PBEsol, quasi-harmonic to first order, at constant pressure, with the electrons' part, if any predicts that YPdP [P63/mmc] has a molar heat capacity Cp at 300 K using the PBEsol functional of 71.4 J/(mol K).
r2SCAN+rVV10, harmonic, at constant volume gives cupric telluride (CuTe) [F-43m] an isochoric heat capacity at 298 K from r2SCAN harmonic lattice dynamics of 48.0 J/(mol K). Experiment gives CuTe (Pmmn) a heat capacity of 13.013 cal/(mol K) (298 K).
DFT-PBEsol predicts that akimotoite (magnesium metasilicate) (MgSiO3) [R-3] has a mean coefficient of linear thermal expansion at T = 300 K of 6.564 10⁻⁶/K, an α⊥c(300 K) of 5.619 10⁻⁶/K, a linear expansion coefficient α∥c at 300 K of 8.453 10⁻⁶/K, a Grüneisen coefficient at a temperature of 300 K of 1.308, a CP(T = 300 K) of 80.50 J/(mol K) and a S(298.15 K) of 54.70 J/(mol K). When MgSiO3 (R-3) is measured, the linear thermal expansion coefficient is 8.13 10⁻⁶/K (298 to 876 K, X-ray cell volumes), the linear thermal expansion coefficient is 10 10⁻⁶/K (ilmenite, along c, 298 to 876 K), the heat capacity is 77 J/(mol K) (300 K, smoothed fit to three published calorimetric data sets) and the standard entropy is 54.013 J/(mol K) (akimotoite, 298 K). When MgSiO3 (orthorhombic) is measured, the Grüneisen parameter is 0.926 (298 K, from measured expansion, bulk modulus and heat capacity).
r2SCAN, harmonic, at constant volume predicts that LaPtCu [P63/mmc] has an isochoric heat capacity at 298 K from r2SCAN harmonic lattice dynamics of 72.9 J/(mol K).